[experimental] C16H23N3O5 (P1, Z = 1, 120 K, diffraction): unit cell volume = 417.4 Å³, or 8.88 Å³ per atom
[experimental] Ce2AlRu2 (Cmce, Z = 4, polycrystal, X-ray diffraction): unit cell volume = 408.1 Å³, or 20.41 Å³ per atom
[experimental] TaAs (I41md, Z = 4): unit cell volume = 136.8 Å³, or 17.11 Å³ per atom
[experimental] Ba3FeRu2O9 (6H hexagonal perovskite, P63/mmc, Z = 2, 300 K, powder XRD): unit cell volume = 400.4 Å³, or 13.35 Å³ per atom
[experimental] Er(FeGe)2 (I4/mmm, 10 atoms per cell, diffraction): unit cell volume = 161.1 Å³, or 16.11 Å³ per atom
[experimental] CoK6Se4 (Na6ZnO4 type, P63mc, Z = 2): unit cell volume = 709.3 Å³, or 32.24 Å³ per atom
[experimental] NbSeI (F-43m, Z = 16, diffraction): unit cell volume = 1246 Å³, or 25.95 Å³ per atom
[experimental] CoSb3 (Im-3, 32 atoms per cell, powder, 300 K, synchrotron X-ray diffraction): unit cell volume = 736.8 Å³, or 23.03 Å³ per atom
[experimental] Rb2GeF6 (P-3m1, Z = 1, X-ray diffraction): unit cell volume = 140.5 Å³, or 15.61 Å³ per atom
[experimental] Zn4O(BO2)6 (cubic, I-43m, Z = 2, single crystal): unit cell volume = 418.5 Å³, or 9.10 Å³ per atom
[experimental] MnPtSi (Pnma, 12 atoms per cell, powder XRD): unit cell volume = 173.5 Å³, or 14.46 Å³ per atom
[experimental] Mg3Cr2Si3O12 (knorringite (garnet), Ia-3d, 160 atoms per cell, 298 K): unit cell volume = 1561 Å³, or 9.76 Å³ per atom
[experimental] AlCuCl4 (Pna21, Z = 4, 293 K, diffraction): unit cell volume = 601.4 Å³, or 25.06 Å³ per atom
[experimental] ScVO4 (I41/amd, 24 atoms per cell, 296 K, diffraction): unit cell volume = 282.9 Å³, or 11.79 Å³ per atom
[experimental] TbZnNi (P-62m, Z = 3, single crystal, single-crystal diffraction): unit cell volume = 162.5 Å³, or 18.06 Å³ per atom
[experimental] CsNb2BiO7 (Pmc21, 22 atoms per cell, 295 K, powder neutron diffraction): unit cell volume = 339.1 Å³, or 15.41 Å³ per atom
[experimental] BaMg2 (P63/mmc, Z = 4, 293 K, diffraction): unit cell volume = 408.5 Å³, or 34.04 Å³ per atom
[experimental] CsPrC2O6 (P-1, Z = 4, diffraction): unit cell volume = 597.9 Å³, or 14.95 Å³ per atom
[experimental] NbAs (tetragonal NbAs-type, I41md, Z = 4, 300 K, powder XRD): unit cell volume = 139.1 Å³, or 17.39 Å³ per atom
[experimental] ZrSe2 (octahedral coordination, P-3m1, Z = 1): unit cell volume = 75.55 Å³, or 25.18 Å³ per atom
[experimental] NdFe4As12 (filled skutterudite, Im-3, Z = 2): unit cell volume = 573.6 Å³, or 16.87 Å³ per atom
[experimental] Sm3ReO8 (P21/c, 48 atoms per cell, diffraction): unit cell volume = 618.6 Å³, or 12.89 Å³ per atom
[experimental] Pr (hexagonal close-packed, P63/mmc, 4 atoms per cell): unit cell volume = 138.2 Å³, or 34.56 Å³ per atom
[experimental] Pd2Si (Fe2P type, P-62m, 9 atoms per cell): unit cell volume = 125.5 Å³, or 13.94 Å³ per atom
[experimental] Y3Al5O12 (garnet, Ia-3d, 160 atoms per cell): unit cell volume = 1741 Å³, or 10.88 Å³ per atom
[experimental] BaFeO4 (Pnma, 24 atoms per cell, diffraction): unit cell volume = 361.9 Å³, or 15.08 Å³ per atom
[experimental] TaGe2 (CrSi2 type, P6222, Z = 3): unit cell volume = 143.7 Å³, or 15.97 Å³ per atom
[experimental] RbPdF3 (cubic perovskite, Pm-3m, 5 atoms per cell): unit cell volume = 79.4 Å³, or 15.88 Å³ per atom
[experimental] CaTe (rock-salt, Fm-3m, 8 atoms per cell): unit cell volume = 255.8 Å³, or 31.98 Å³ per atom
[experimental] K3NaFeCl6 (R-3c, hexagonal axes, 66 atoms per cell, 84 K, diffraction): unit cell volume = 1694 Å³, or 25.66 Å³ per atom
[experimental] SrMnO3 (4H hexagonal, P63/mmc, 20 atoms per cell, X-ray powder diffraction): unit cell volume = 233.9 Å³, or 11.69 Å³ per atom
[experimental] Zr (α, P63/mmc, 2 atoms per cell): unit cell volume = 46.57 Å³, or 23.29 Å³ per atom